Simulation summary

Task: estimate the DFT-LDA result for Si incorporated on the In sublattice (Si_In) (next to 2 P and 2 Sb) in In4 P3 Sb1 [Pmm2, #25] (on 1 of 16 sublattice sites) (remark: doubtful: it includes the strain energy of another functional's geometry).
Answer: substitution energy 0.98 eV

Task: estimate the r2SCAN with HSE06 band edges result for N on O's site in KTaP2O6(P2O7) [P212121] (site 4a at 0.01 0.27 0.51).
Answer: zero phonon line (electron capture at charge 0) 3.26 eV, relaxation energy (electron capture at charge 0) 1.44 eV, mean phonon energy (electron capture at charge 0) 89 meV, lower bound on the Huang Rhys factor (electron capture at charge 0) 16.1, classical barrier to nonradiative capture (electron capture at charge 0) 0.58 eV and emission peak if radiative (electron capture at charge 0) 1.83 eV

Task: estimate the HSE06 hybrid DFT result for orthorhombic perovskite calcium hafnium oxide (carriers: holes).
Answer: hole mass in HSE06, in the lightest direction 0.71 mₑ, hole mass in HSE06, in the heaviest direction 3.26 mₑ, assured density-of-states mass of the holes in HSE06 1.74 mₑ, complexity factor of the holes in HSE06 1.3, assured complexity factor of the holes in HSE06 1.3 and least vertical distance from the holes' band to the next, near its edge, in HSE06 0.03 eV

Task: estimate the HSE06 hybrid DFT result for Ag2SnF8 [C2/m].
Answer: sizes of the largest moments within atomic spheres (Ag) 0.60 μB and sizes of the largest moments within atomic spheres (F) 0.18 μB

Task: estimate the GGA-PBEsol result for Co3 Sr1 [R-3m, #166].
Answer: density of states within about 0.2 eV of the Fermi level 0.900 states/eV per atom, mean Fermi velocity 2.874 10⁵ m/s, spin polarisation near the Fermi level -31.87 % and largest spin moment on one atom 1.460 μB

Task: estimate the r2SCAN meta-GGA result for As1 Ga1 N2 Ti4 [P-6m2, #187].
Answer: mean Bader charge (Ti) 1.51 e, mean Bader charge (Ga) -1.01 e, mean Bader charge (As) -1.22 e and mean Bader charge (N) -1.91 e

Task: estimate the r2SCAN+rVV10 shifted to the HSE06 gap result for Li2TlAlSe4 [I-4].
Answer: computed onset above band gap 0.01 eV, onset of direct absorption at 10 per μm 2.80 eV, direct absorption at 589 nm 0.00 per μm and efficiency of an ideal solar cell 0.5 μm thick by direct absorption 13.4 %

Task: estimate the r2SCAN+rVV10 result for BaCaSe2 [P63/mmc].
Answer: field gradient Vzz (Ba) -9.59 ×10²¹ V/m², field gradient's asymmetry (Ba) 0.00, quadrupole coupling size (Ba) 54.7 MHz, highest NQR line (Ba) 27.4 MHz, field gradient Vzz (Ca) 0.43 ×10²¹ V/m² and field gradient's asymmetry (Ca) 0.00

Q: What does r2SCAN+U give for Ni2Mn3V(PO4)6 [P1]?
A: The mean Bader charge (Ni) is 1.46 e, the mean Bader charge (Mn) is 2.04 e, the mean Bader charge (V) is 2.32 e, the mean Bader charge (P) is 3.90 e and the mean Bader charge (O) is -1.45 e.

Task: estimate the r2SCAN+D3(BJ)-ATM result for Cs2SeF2Br4 [I4/mmm].
Answer: mean electron mass 0.62 m_e

In experiments on Ba1 In2 P2 (P21/m), the volume is 26.92 Å³/atom (90 K, diffraction).
Task: estimate the PET-OMat-S+D3(BJ) (machine-learned potential) result for Ba1 In2 P2 [R-3m, #166].
Answer: volume 27.7 Å³/atom

Task: estimate the r2SCAN meta-GGA result for Al1 Ge1 Li3 O5 [Pna21, #33] (remark: signs depend on the cell's orientation).
Answer: ions' part of the Pockels coefficient (r33) 1.50 pm/V, ions' part of the Pockels coefficient (r42) -0.51 pm/V, ions' part of the Pockels coefficient (r23) -0.30 pm/V, ions' part of the Pockels coefficient (r51) -0.44 pm/V and ions' part of the Pockels coefficient (r13) -0.33 pm/V

Q: What does r2SCAN shifted to the HSE06 gap give for Al1 Mg1 Rh1 Zr1 [F-43m, #216]?
A: The refractive index at long wavelengths is 4.38, the electronic permittivity is 19.2, the refractive index at 589 nm is 5.87, the onset of direct absorption at 1 per μm is 1.62 eV, the computed onset above band gap is 0.70 eV and the onset of direct absorption at 10 per μm is 1.70 eV.

Task: estimate the r2SCAN meta-GGA result for VCoB3 [Cmcm].
Answer: mean Bader basin volume (V) 7.8 Å³, mean Bader basin volume (Co) 9.0 Å³ and mean Bader basin volume (B) 7.2 Å³

Task: estimate the r2SCAN meta-GGA result for Hf8 O15 [P1, #1].
Answer: shear modulus 94 GPa and Young's modulus 237 GPa

Task: estimate the r2SCAN meta-GGA result for K2LiAlCl6 [Fm-3m].
Answer: nearest neighbours (Al–Cl) 2.33 Å, nearest neighbours (Li–Cl) 2.55 Å and nearest neighbours (K–Cl) 3.45 Å

In experiments on Ta2NiS5 (Cmcm), a = 3.415, b = 12.146, c = 15.097 Å (orthorhombic, earlier experimental structure determination, on the paper's own axes).
Q: What does r2SCANh give for tantalum nickel sulfide (Ta2NiS5) [Cmcm, #63]?
A: The lattice constant a is 3.430 Å, the lattice constant b is 12.781 Å and the lattice constant c is 15.144 Å.

Q: What does r2SCAN meta-GGA give for europium calcium oxoborate (Ca4EuO(BO3)3) [Cm, #8]?
A: The nearest neighbours (B–O) is 1.38 Å, the nearest neighbours (Eu–O) is 2.23 Å and the nearest neighbours (Ca–O) is 2.32 Å.

Task: estimate the r2SCAN meta-GGA result for O8 Sn3 Ti1 [Immm, #71].
Answer: elastic constant (C11) 447 GPa, elastic constant (C12) 156 GPa, elastic constant (C13) 153 GPa, elastic constant (C22) 439 GPa, elastic constant (C23) 12.8 GPa and elastic constant (C33) 427 GPa

Q: What does r2SCAN+U+rVV10 give for Br6 Co1 Mn2 [C2/m, #12]?
A: The energy above hull is 60 meV/atom and the density is 4.56 g/cm³.

Q: What does r2SCAN meta-GGA give for Hg3Zn5S7Se [P3m1] (remark: without LO-TO splitting)?
A: The top optical phonon is 336 cm-1.

Task: estimate the r2SCAN meta-GGA result for Cu2 Si1 [Immm, #71].
Answer: field gradient Vzz (Cu) -1.25 ×10²¹ V/m², field gradient's asymmetry (Cu) 0.02, quadrupole coupling size (Cu) 6.65 MHz, highest NQR line (Cu) 3.32 MHz, field gradient Vzz (Si) 2.63 ×10²¹ V/m² and field gradient's asymmetry (Si) 0.87

In experiments on Cd0.5Zn0.5S0.5Se0.5 (wurtzite, P63mc), the band gap is 2.45 eV (film, 300 K, optical transmission).
Task: estimate the r2SCAN0 result for Cd1 S1 Se1 Zn1 [P63mc, #186].
Answer: computed band gap 3.16 eV

Q: What does HSE06 hybrid DFT give for the La 3d5/2 XPS peak of orthorhombic lanthanum lutetium oxide?
A: The binding energy from the valence band top is 827.14 eV.

Q: What does r2SCAN meta-GGA give for Ag1 Bi2 Mg5 Rh2 [P4/mbm, #127]?
A: The permittivity at 633 nm (ε1) is -11 and the permittivity at 633 nm (ε2) is 19.

Task: estimate the GGA-PBEsol result for Mn incorporated on the Si sublattice (Mn_Si) in A15 trimolybdenum silicide [Pm-3n, #223] (on 1 of 8 sublattice sites).
Answer: lattice constant a 4.865 Å, mean distance from the doped site to its 12 nearest neighbours 2.723 Å and change in volume per atom 0.214 %

Q: What does r2SCAN+U shifted to the HSE06 gap give for Cr1 F5 Mg1 [Immm, #71]?
A: The onset of direct absorption at 1 per μm is 6.86 eV, the computed onset above band gap is 1.32 eV, the onset of direct absorption at 10 per μm is 6.94 eV, the direct absorption at 589 nm is 0.00 per μm and the efficiency of an ideal solar cell 0.5 μm thick by direct absorption is 0.0 %.

Q: What does r2SCAN meta-GGA give for W [Pm-3n] (+1% uniaxial strain along [110]) (remark: without LO-TO splitting)?
A: The top optical phonon is 249 cm-1.

Q: What does r2SCAN with HSE06 band edges give for a F monovacancy (V_F) in F6 Ir1 Y1 [R-3, #148]?
A: The unpaired electrons (charge +1) is 2, the unpaired electrons (charge 0) is 1 and the unpaired electrons (charge -1) is 0.00.

Task: estimate the r2SCAN+SOC result for Ta3Mo5 [C2].
Answer: computed band gap 0.00 eV

Task: estimate the r2SCAN meta-GGA result for Cu1 Nb1 Pt1 W1 [Pmm2, #25] (at a pressure of 4 GPa).
Answer: volume 14.8 Å³/atom

Task: estimate the r2SCAN+rVV10 result for amorphous Al57Si23Mg20 oxide (remark: a learned potential made the glass).
Answer: Cahill-Pohl minimum thermal conductivity at 300 K 1.3 W/(m K), Cahill-Pohl minimum thermal conductivity at high temperature 1.7 W/(m K), longitudinal speed of sound 7.34 km/s and transverse speed of sound 4.01 km/s